Simulation summary

When TlUO3 (Pm-3m) is calculated with r²SCAN, the D_calc is 10.04 g cm⁻³, the energy above the lowest-energy combination of other phases is -59 meV/atom and the cohesive energy Ec is 5.98 eV atom⁻¹.
When Tm₂RuZn₃ (R3̄m, #166) is calculated with r²SCAN, the D_calc is 10.05 g cm⁻³, the energy above the lowest-energy combination of other phases is -2 meV/atom and the DOS(EF) is 0.48 per eV per atom.
When Gd₂Ni₂O₅ (P2₁/c, #14) is calculated with r²SCAN+U, the D_calc is 7.49 g cm⁻³ and the energy above the lowest-energy combination of other phases is 112 meV/atom.
We ran r²SCAN+rVV10 on Ir₂MoO₇ (P2₁/c, #14) and found that its D_calc is 8.60 g cm⁻³, its energy above the lowest-energy combination of other phases is 61 meV/atom, its cohesive energy Ec is 5.48 eV atom⁻¹ and its DOS(EF) is 0.27 per eV per atom.
When α-cristobalite-like carbon dioxide is calculated with r²SCAN, the D_calc is 3.251 g cm⁻³, the mean NN distance is 1.368 angstrom, the unit cell dimension a is 4.021 angstrom, the c-axis length is 5.561 angstrom and the average distance from the C site to its 4 nearest neighbors is 1.391 angstrom. As measured, CO2 (solid, Pa-3) has a density of 1.53 g/cm³ (solid).
We ran r²SCAN on Zr₄V₄Ni₃Ru (Pm, #6) and found that its D_calc is 7.52 g cm⁻³, its energy above the lowest-energy combination of other phases is 82 meV/atom, its cohesive energy Ec is 5.42 eV atom⁻¹ and its DOS(EF) is 0.93 per eV per atom.
When Zr3O7 (Pc) is calculated with r²SCAN+rVV10, the D_calc is 5.32 g cm⁻³, the energy above the lowest-energy combination of other phases is 63 meV/atom and the cohesive energy Ec is 7.15 eV atom⁻¹.
When La₃EuPo₄ (Pm3̄m, #221) is calculated with GGA-PBEsol, the D_calc is 8.325 g cm⁻³, the mean NN distance is 3.272 angstrom, the unit cell dimension a is 6.543 angstrom, the average distance between Eu and its 6 nearest neighbours is 3.272 angstrom and the average distance between La and its 6 nearest neighbours is 3.272 angstrom.
When Ca₅Cr₃O₁₂Cl (P6₃, #173) is calculated with r²SCAN+U, the D_calc is 3.22 g cm⁻³.
When HfVF₆ (Fm3̄m, #225) is calculated with r²SCAN, the D_calc is 4.253 g cm⁻³, the mean NN distance is 2.008 angstrom, the unit cell dimension a is 8.125 angstrom and the average distance from the V site to its 6 nearest neighbors is 2.062 angstrom. As measured, it has a = 8.042 Å (diffraction).
We ran r²SCAN+U on MgNi₄O₈ (R3̄m, #166) and found that its D_calc is 4.76 g cm⁻³ and its energy above the lowest-energy combination of other phases is 55 meV/atom.
When InCrFCl₂ (P4/mmm, #123) is calculated with r²SCAN, the D_calc is 4.064 g cm⁻³, the mean NN distance is 2.471 angstrom, the unit cell dimension a is 5.148 angstrom, the c-axis length is 3.958 angstrom and the average distance between Cl and its 2 nearest neighbours is 2.574 angstrom.
We ran r²SCAN on HfSi₃ (Cmcm, #63) and found that its D_calc is 6.76 g cm⁻³, its energy above the lowest-energy combination of other phases is 117 meV/atom, its cohesive energy Ec is 5.40 eV atom⁻¹ and its DOS(EF) is 0.23 per eV per atom.
When As2S3 (Pnma) is calculated with r²SCAN+rVV10, the D_calc is 3.71 g cm⁻³ and the cohesive energy Ec is 3.20 eV atom⁻¹. Experiment gives As2S3 (amorphous) a density of 3.27 g/cm³ (290 K). Experiment gives As2S3 (phase not stated) a cohesive energy of 3.32 eV per atom (heats of formation).
We ran r²SCAN+rVV10 on NiCu₄P₂ (Ibam, #72) and found that its D_calc is 7.52 g cm⁻³, its energy above the lowest-energy combination of other phases is 58 meV/atom, its cohesive energy Ec is 4.21 eV atom⁻¹ and its DOS(EF) is 0.31 per eV per atom.
When RaBiSbO₆ (C2, #5) is calculated with r²SCAN, the D_calc is 6.954 g cm⁻³, the mean NN distance is 2.105 angstrom, the average distance between Bi and its 6 nearest neighbours is 2.117 angstrom and the average distance between Sb and its 6 nearest neighbours is 2.005 angstrom.